CeCo2Ga8 (No. 55) by r2SCAN => distance to the convex hull 0.0 meV per atom, cohesive energy (E_coh) 3.64 eV/atom, density of states at the Fermi level 0.29 per eV per atom, unrenormalized Sommerfeld coefficient γ0 7.6 mJ/(mol K²), density ρ 7.72 g/cm^3
TaReSi (No. 189) by r2SCAN => distance to the convex hull 22 meV per atom, cohesive energy (E_coh) 7.25 eV/atom, density of states at the Fermi level 0.73 per eV per atom, unrenormalized Sommerfeld coefficient γ0 5.16 mJ/(mol K²), density ρ 14.84 g/cm^3, energy of formation including the spin-orbit interaction -0.510 eV/atom [experiment: TaReSi (Ima2): Sommerfeld coefficient = 5.37 mJ/(mol K²) (below 15 K, from the heat capacity, on a polycrystal)]
La2Ni3IrSi4 (No. 99) by r2SCAN => distance to the convex hull 33 meV per atom, cohesive energy (E_coh) 5.59 eV/atom, density of states at the Fermi level 0.58 per eV per atom, unrenormalized Sommerfeld coefficient γ0 13.6 mJ/(mol K²), density ρ 7.59 g/cm^3, energy of formation including the spin-orbit interaction -0.832 eV/atom
Fe5O8 (No. 12) by r2SCAN+U => molar heat capacity at constant volume at 50 K 25 J/(mol K), molar heat capacity at constant volume at 100 K 87 J/(mol K), molar heat capacity at constant volume at 200 K 192 J/(mol K), molar heat capacity at constant volume at 298 K 247 J/(mol K), molar heat capacity at constant volume at 600 K 300 J/(mol K), molar heat capacity at constant volume at 1000 K 316 J/(mol K)